Simulation summary

Task: estimate the r2SCAN meta-GGA result for the BaGa$_2$As$_2$ (210) surface (No. 10).
Answer: E$_{vac}$ − E$_{VBM}$ 3.36 eV

Q: What does r²SCAN+rVV10 give for amorphous C80H20 at 2.796 g/cm³ (remark: a learned potential made the glass; the glass is under strong stress; this method failed its lab check; its conductivities tend to be low)?
A: The κ$_{AF}$ at 300 K is 1.96 W m⁻¹ K⁻¹ and the 300 K thermal diffusivity is 1.00 mm²/s.

Q: What does r2SCAN meta-GGA give for Hf$_3$Ru$_2$Au (No. 123)?
A: The optical absorption per unit volume of a small spherical particle in water between 400 and 700 nm is 15 μm²/μm³ and the optical absorption per unit volume of a small spherical particle in water between 700 and 1350 nm is 5.2 μm²/μm³.

Q: What does HISS give for GdGaAl$_3$ (No. 42)?
A: The electronic DOS in a window of about ±0.4 eV centered on the Fermi energy is 0.392 states/eV per atom, the degree of spin polarisation around E$_F$ is 1.79 % and the largest single-site spin moment (m$_{max}$) is 7.179 μ_B.

Q: What does DFT (PBEsol) give for aluminium arsenide (No. 136)?
A: The mean atomic volume is 24.1 A^3/atom.
In the lab, AlAs (F-43m) shows a volume of 22.67 Å³/atom (diffraction).

Task: estimate the r2SCAN meta-GGA result for Hf4TaIn3 (I4/mmm).
Answer: C$_{11}$ 150 GPa, C$_{12}$ 110 GPa, C$_{13}$ 88.8 GPa, C$_{33}$ 163 GPa, C$_{44}$ 86.1 GPa and C$_{66}$ 81.0 GPa

Q: What does HSE06 hybrid DFT give for Li2Fe2Cl7 (C2/m)?
A: The calculated E$_g$^dir is 1.08 eV.

Task: estimate the r²SCAN+rVV10 with HSE06 band edges result for the Cu$_3$Au(111)/B-type pentoxide-type Nb$_2$O$_5$(110) interface.
Answer: barrier height Φ$_{Bn}$ 1.28 eV

Q: What does HSE06 with spin–orbit coupling give for mobile electrons in MgSnTe$_2$ (No. 166)?
A: The maximum power factor per unit relaxation time (PF/τ) for Seebeck magnitudes ≥ 100 μV/K at 300 K is 14 ×10¹⁰ W/(m K² s).

Task: estimate the r2SCAN meta-GGA result for Ta$_2$Ir$_2$InSb (No. 122) (T = 300 K).
Answer: third-order anharmonic force in classically sampled thermal configurations as a percent of the harmonic force 12, percent of heat-carrying phonon scattering due to four-phonon processes 4 and coherence contribution to lattice thermal conductivity in percent 3

Q: What does r²SCAN+rVV10 give for the Cs$_2$TlBr$_5$ (100) surface (No. 62) (outermost layer Cs, subsurface 3 Br)?
A: The height of occupied surface states above the valence-band maximum (VBM) is 0.24 eV and the direction-averaged surface stress (tensile positive) is 0.0 N/m.

Q: What does PBEsol+U give for anti-CdI2-type dititanium monoxide (+2% [1$\bar{1}$00] uniaxial strain)?
A: The lowest optical phonon frequency at Γ (imaginary shown as negative) is 169.1 cm⁻¹.

Task: estimate the AM05 result for S incorporated on the O sublattice ($\mathrm{S_{O}}$) (site 3 of 4) in Ag$_2$CuAsO$_4$ (No. 1) (1/16 substitution) (remark: doubtful: it includes the strain energy of another functional's geometry).
Answer: substitutional energy 1.21 eV

Q: What does r2SCAN meta-GGA give for Ba$_2$MgAg$_3$Al$_4$ (No. 115)?
A: The lightness (L*) is 82, the CIELAB red-green coordinate a* is -2, the yellowness (b*) is 12 and the C*$_{ab}$ is 13.

Q: What does r2SCAN meta-GGA give for Bi$_3$PdGe$_6$O$_{18}$ (No. 1)?
A: The calculated density is 5.82 g/cm³, the formation energy with respect to competing phases is 101 meV atom⁻¹ and the atomisation energy per atom is 4.54 eV/atom.

Q: What does r2SCAN meta-GGA give for AuCu3-type YIn$_3$?
A: The enthalpy of formation is -0.53 eV/atom.